First-principles data

According to r2SCAN, In5SnAsP2Te (P1) has a calculated smallest valence-to-conduction band gap at the same k-point of 0.320 eV.
At the HSE06 level, BeZnTe2 (R3m) ((0001) in-plane biaxial strain of +3%) shows a calculated smallest valence-to-conduction band gap at the same k-point of 2.639 eV.
According to HSE06, MgZn6Te7 (R3m) (+2.25% biaxial strain in the (11-20) plane) has a calculated smallest valence-to-conduction band gap at the same k-point of 1.985 eV.
At the HSE06@PBE level, KAsHf2O6 (Amm2) (at 6 GPa) shows a calculated smallest valence-to-conduction band gap at the same k-point of 5.311 eV.
At the GW (G0W0@PBEsol) level, K3InBr4 (I4/mmm) ((001) in-plane biaxial strain of +3.6%) shows a calculated smallest valence-to-conduction band gap at the same k-point of 4.146 eV.
At the LDA level, InGa2AlAs4 (P-42m) shows a calculated smallest valence-to-conduction band gap at the same k-point of 0.262 eV.
According to LDA, YGeNO2 (Imma) has a calculated smallest valence-to-conduction band gap at the same k-point of 1.507 eV.
At the vdW-DF2 level, the (10-10) facet of Ba2MgF6 (P-3m1) (9.9 Å thick) (remark: doubtful: the result may have an error that comes from the set-up or the analysis) shows a calculated smallest valence-to-conduction band gap at the same k-point of 4.471 eV.
At the BEEF-vdW level, Na3Ba3As2Bi (P-62m) (pressurized to 1.5 GPa) shows a calculated smallest valence-to-conduction band gap at the same k-point of 0.841 eV.
According to B3LYP, CaH4Se2Br2 (C2/m) has a calculated smallest valence-to-conduction band gap at the same k-point of 4.630 eV.
At the HSE06 level, YLa3O6 (R-3) shows a calculated smallest valence-to-conduction band gap at the same k-point of 5.347 eV and an orientationally averaged effective hole mass (harmonic average) of 1.899 m_0.
According to HSE06, Ba3Lu4O9 (R3) (applied [1-100]–[0001] shear of +2.25%) has a calculated smallest valence-to-conduction band gap at the same k-point of 4.999 eV. When unstrained Ba3Lu4O9 (R3) is measured, the band gap is 5.64 eV (powder, diffuse reflectance).